{"compound": "CdInSeI", "space_group": "R3m", "method": "r2SCAN+rVV10", "crystal density [g/cc]": 5.41, "E_hull (compound itself excluded from the hull) [meV atom⁻¹]": 103, "cohesive energy per atom [eV per atom]": 2.54}
{"compound": "Co3SnB", "space_group": "Pm-3m", "method": "r2SCAN", "maximum atomic magnetic moment μ_max [μB]": 1.01, "saturation magnetic polarisation Js [T]": 0.57, "magnitude of the spin polarisation of the Fermi-level density of states [%]": 14, "lowest energy among non-FM spin configurations, referenced to FM [meV per magnetic atom]": 18}
{"compound": "C4H14MoN2S4", "space_group": "P-1", "method": "r2SCAN+rVV10", "EFG tensor eigenvalue Vzz for Mo [×10²¹ V/m²]": -0.88, "(Vxx − Vyy)/Vzz at the Mo site": 0.34, "unsigned quadrupole coupling constant (QCC) of Mo [MHz]": 0.467, "highest-frequency Mo NQR line [MHz]": 0.137}
{"compound": "Pt8In2P", "space_group": "P4/mmm", "method": "r2SCAN, harmonic", "highest r2SCAN phonon frequency [1/cm]": 324, "ω_min at cell-doubling q-points (r2SCAN, negative if imaginary) [1/cm]": 23, "ratio of the frequencies just above and just below the lowest phonon gap in r2SCAN (1 for a gapless spectrum)": 1.39, "RMS displacement of Pt along one axis at 0 K (r2SCAN) [angstrom]": 0.03077, "mean force constant of Pt (r2SCAN) [N/m]": 154, "RMS displacement of Pt along one axis at 298 K (r2SCAN) [angstrom]": 0.075}
{"compound": "Fr3AmF8", "space_group": "I4/mmm", "method": "r2SCAN", "nearest-neighbour Am–F distance [angstrom]": 2.19, "nearest-neighbour Fr–F distance [angstrom]": 3.08}
{"compound": "Ba2Eu3Cu2Mn2O12", "space_group": "I4/mmm", "method": "r2SCAN+U", "unsigned quadrupole coupling constant (QCC) of Cu [MHz]": 49.6, "highest-frequency Cu NQR line [MHz]": 24.8, "EFG tensor eigenvalue Vzz for Mn [×10²¹ V/m²]": -3.23, "(Vxx − Vyy)/Vzz at the Mn site": 0.98, "unsigned quadrupole coupling constant (QCC) of Mn [MHz]": 25.8, "highest-frequency Mn NQR line [MHz]": 6.84}
{"compound": "P42/mnm ZnF2(100) on P212121 Ag2SiO3(011)", "method": "r2SCAN+rVV10 with HSE06 band edges", "valence band offset (film relative to the substrate) [eV]": -2.85, "conduction band offset (film relative to the substrate) [eV]": 1.28}
{"compound": "ZnGa2GeO6", "space_group": "R3", "system": "temperature: 300, bands: hse06, carriers: electrons, doping: 19", "method": "r2SCAN's bands fitted to HSE06's (with spin-orbit coupling)", "band-gap energy of the bands employed, from HSE06 with spin-orbit coupling (SOC) [eV]": 4.12}
{"compound": "Y2MnCu3Ga4", "space_group": "P-4m2", "method": "r2SCAN", "average volume per atom [Å3/atom]": 17}
{"compound": "Ti6CrIr5", "space_group": "Cmmm", "method": "r2SCAN", "mean atoms-in-molecules (AIM) basin volume for Ti [Å3]": 9.0, "mean atoms-in-molecules (AIM) basin volume for Cr [Å3]": 13.9, "mean atoms-in-molecules (AIM) basin volume for Ir [Å3]": 21.4}
{"compound": "CeCo2As2", "space_group": "I4/mmm", "method": "r2SCAN", "magnetization M [μB per atom]": 0.3, "experimental value": "saturation moment per atom = 0.2 μB (single crystal, 2 K, magnetization against field)"}
{"compound": "AlPO4", "space_group": "P6_222", "method": "r2SCAN", "K [GPa]": 124, "experimental value": "AlPO4 (phase not stated): bulk modulus = 36 GPa"}
{"compound": "SrGdCuSe3", "space_group": "Pnma", "method": "r2SCAN+rVV10", "nearest-neighbour Cu–Se distance [angstrom]": 2.44, "nearest-neighbour Gd–Se distance [angstrom]": 2.86, "nearest-neighbour Sr–Se distance [angstrom]": 3.11}
{"compound": "GdCuO3", "space_group": "R-3c", "method": "PBEsol+SOC", "N(E) within ~0.4 eV of EF [states/eV per atom]": 0.278, "largest local spin magnetic moment μ_spin [μB]": 6.743, "maximum on-site orbital magnetic moment (absolute value) [μB]": 0.016}
{"compound": "BaYZn3GaO7", "space_group": "P6_3mc", "method": "r2SCAN", "average QTAIM charge of Ba [e]": 1.61, "average QTAIM charge of Y [e]": 2.26, "average QTAIM charge of Zn [e]": 1.26, "average QTAIM charge of Ga [e]": 1.89, "average QTAIM charge of O [e]": -1.36}
{"compound": "MgNiSb", "space_group": "Pnma", "method": "r2SCAN", "mean atoms-in-molecules (AIM) basin volume for Mg [Å3]": 6.4, "mean atoms-in-molecules (AIM) basin volume for Ni [Å3]": 16.1, "mean atoms-in-molecules (AIM) basin volume for Sb [Å3]": 32.0}
{"compound": "ordered Mg0.5Zn0.5Se", "space_group": "R3m", "method": "GW (G₀W₀@PBEsol)", "theoretical band gap Eg [eV]": 2.7}
{"compound": "R-3m RbTbSe2(10-11) on I-42d AgAlS2(110)", "method": "r2SCAN+rVV10 with HSE06 band edges", "remark": "4f levels left out", "valence band offset (film relative to the substrate) [eV]": 0.509, "conduction band offset (film relative to the substrate) [eV]": -0.144}
{"compound": "SrCaCu2Ge2", "space_group": "P-3m1", "method": "r2SCAN", "C11 [GPa]": 116, "C12 [GPa]": 51.5, "C13 [GPa]": 46.5, "C33 [GPa]": 57.9, "C44 [GPa]": 34.1, "C14 [GPa]": 2.3}
{"compound": "Y4Zr3O12", "space_group": "P1", "method": "r2SCAN", "average sound velocity vm [km s⁻¹]": 4.24, "maximum sound velocity over all directions [km s⁻¹]": 7.55, "min. single-crystal sound speed (all directions) [km s⁻¹]": 3.18, "polycrystalline specific acoustic impedance ρv_L [MRayl]": 39.3, "minimum lattice thermal conductivity at 300 K (Cahill model) [W/m·K]": 1.20}
{"compound": "GaGeTe on ZrNCl", "method": "r2SCAN+rVV10 with HSE06 band edges", "conduction band offset (top layer relative to the bottom layer) [eV]": 0.829}
{"compound": "MgCrSi2O6", "space_group": "Pbca", "method": "r2SCAN+U", "mean atoms-in-molecules (AIM) basin volume for Mg [Å3]": 4.6, "mean atoms-in-molecules (AIM) basin volume for Cr [Å3]": 11.1, "mean atoms-in-molecules (AIM) basin volume for Si [Å3]": 2.8, "mean atoms-in-molecules (AIM) basin volume for O [Å3]": 14.5}
{"compound": "Zr2TiNbN", "space_group": "P4/mmm", "method": "r2SCAN", "bulk modulus B [GPa]": 164}
{"compound": "PdCuAg", "space_group": "Cmcm", "method": "r2SCAN", "average QTAIM charge of Pd [e]": -0.26, "average QTAIM charge of Cu [e]": 0.19, "average QTAIM charge of Ag [e]": 0.07}
{"compound": "Sr3Ta6Si4O26", "space_group": "P-62m", "system": "antisite silicon on the tantalum sublattice (Si_Ta)", "method": "HSE06", "(0/1-) CTL above the VBM [eV]": 1.24, "(0/1-) CTL below the CBM [eV]": 3.47}
{"compound": "Y4MgRuCu2", "space_group": "R-3m", "method": "r2SCAN", "unsigned quadrupole coupling constant (QCC) of Ru [MHz]": 51.5, "highest-frequency Ru NQR line [MHz]": 15.4, "EFG tensor eigenvalue Vzz for Cu [×10²¹ V/m²]": -0.29, "(Vxx − Vyy)/Vzz at the Cu site": 0.00, "unsigned quadrupole coupling constant (QCC) of Cu [MHz]": 1.53, "highest-frequency Cu NQR line [MHz]": 0.765}
{"compound": "Ta5W4Cr", "space_group": "P4/mmm", "method": "r2SCAN", "ε2^inter(0.5 eV)": 51, "ε2^inter(0.75 eV)": 26, "ε2^inter(1 eV)": 22, "ε2^inter(1.25 eV)": 26, "ε2^inter(1.5 eV)": 21, "ε2^inter(2 eV)": 16}
{"compound": "MgB4", "space_group": "Pnma", "system": "biaxially strained by -1.2% in the (100) plane", "method": "HSE06", "theoretical band gap Eg [eV]": 0.7}
{"compound": "La3Au2Al4", "space_group": "C2/m", "method": "r2SCAN", "reflectance (λ = 450 nm) [%]": 51, "reflectance (λ = 550 nm) [%]": 55, "reflectance (λ = 633 nm) [%]": 55, "reflectance (λ = 650 nm) [%]": 55}
{"compound": "Ca2FeMoO6", "space_group": "C2/m", "method": "HSE06", "theoretical Eg^dir [eV]": 1.16}
{"compound": "chalcopyrite CdSnAs2", "method": "HSE06", "theoretical Eg^dir [eV]": 0.28, "theoretical energy gap including spin-orbit interaction [eV]": 0.19, "theoretical SOC-corrected minimum direct gap [eV]": 0.19, "experimental value": "band gap = 0.26 eV, band gap = 0.26 eV (chalcopyrite)"}
{"compound": "hexagonal La2O3", "system": "+4.5% shear deformation between [1-100] and [0001]", "method": "TASK", "remark": "doubtful", "average electron effective mass [mₑ]": 1.53}